Simulation summary

BaGaPO in P3m1, trigonal by DFT (PBEsol) (remark: without LO-TO splitting) => highest Γ-point phonon frequency 555 1/cm
BaAlTaO<sub>5</sub> in C2/c, monoclinic by r2SCAN meta-GGA (remark: without LO-TO splitting) => highest Γ-point phonon frequency 923 1/cm
Zr<sub>2</sub>CN<sub>4</sub> in P-3m1, trigonal by DFT-LDA (remark: without LO-TO splitting) => highest Γ-point phonon frequency 2122 1/cm
eta-Ti<sub>3</sub>N<sub>2</sub>, at 15 GPa by MACE-MPA-0 (machine-learned potential) (remark: without LO-TO splitting) => highest Γ-point phonon frequency 592 1/cm
NiNbTe in P3m1, trigonal by r2SCAN+rVV10 (remark: without LO-TO splitting) => highest Γ-point phonon frequency 224 1/cm
Hf<sub>3</sub>Co in P4/mmm, tetragonal by SevenNet-0 (machine-learned potential) (remark: doubtful: it relaxed to a cell whose proportions differ from the given one's by over 8%; without LO-TO splitting) => highest Γ-point phonon frequency 106 1/cm
TaNb<sub>2</sub>P<sub>3</sub> in I4<sub>1</sub>md, tetragonal by DFT (PBEsol) (remark: without LO-TO splitting) => highest Γ-point phonon frequency 397 1/cm
Ba4Zn2Sb3P in Cm by r2SCAN meta-GGA (remark: without LO-TO splitting) => highest Γ-point phonon frequency 239 1/cm
BiVO4 in Pnna by r2SCAN meta-GGA (remark: without LO-TO splitting) => highest Γ-point phonon frequency 924 1/cm [experiment: BiVO4 (C2/c): highest zone-centre phonon = 831 cm⁻¹ (295 K, Raman scattering)]
Cu2GeF6 in P42/mnm by r2SCAN meta-GGA (remark: has imaginary modes; without LO-TO splitting) => highest Γ-point phonon frequency 567 1/cm
PbZnSSe in P63mc by DFT-LDA (remark: without LO-TO splitting) => highest Γ-point phonon frequency 287 1/cm
LaGaTeO<sub>6</sub> in P-31c, trigonal by r2SCAN meta-GGA (remark: without LO-TO splitting) => highest Γ-point phonon frequency 739 1/cm
Zr<sub>2</sub>PbGeS<sub>6</sub>Se<sub>2</sub> in Cm, monoclinic, at 3 GPa by PET-OMat-S+D3(BJ) (machine-learned potential) (remark: without LO-TO splitting) => highest Γ-point phonon frequency 506 1/cm
V<sub>8</sub>FeCoZn<sub>2</sub> in I4/mmm, tetragonal by r2SCAN meta-GGA (remark: doubtful; without LO-TO splitting) => highest Γ-point phonon frequency 298 1/cm
Zn<sub>2</sub>ScAl<sub>3</sub>O<sub>8</sub> in R-3m, rhombohedral, cell parameters taken from Zn<sub>2</sub>ScGa<sub>3</sub>O<sub>8</sub> by DFT (PBEsol) (remark: without LO-TO splitting) => highest Γ-point phonon frequency 654 1/cm
MgCd<sub>2</sub>Zn<sub>2</sub>Te<sub>5</sub> in I-4m2, tetragonal by DFT (PBEsol) (remark: without LO-TO splitting) => highest Γ-point phonon frequency 281 1/cm
Ti2Rh in I4/mmm, -2.4% biaxial strain in the (001) plane by SG4 (remark: without LO-TO splitting) => highest Γ-point phonon frequency 352 1/cm
Mg<sub>2</sub>In<sub>3</sub>GaO<sub>8</sub> in R-3m, rhombohedral, (11-20) biaxial strain, ε = -3.6% by r2SCAN meta-GGA (remark: without LO-TO splitting) => highest Γ-point phonon frequency 669 1/cm
CaCoF6 in R-3m by DFT (PBEsol) (remark: doubtful; without LO-TO splitting) => highest Γ-point phonon frequency 622 1/cm
FeRh<sub>3</sub>Al<sub>2</sub> in P4/mmm, tetragonal, uniaxial [100] strain of -1.5% by DFT (PBEsol) (remark: without LO-TO splitting) => highest Γ-point phonon frequency 385 1/cm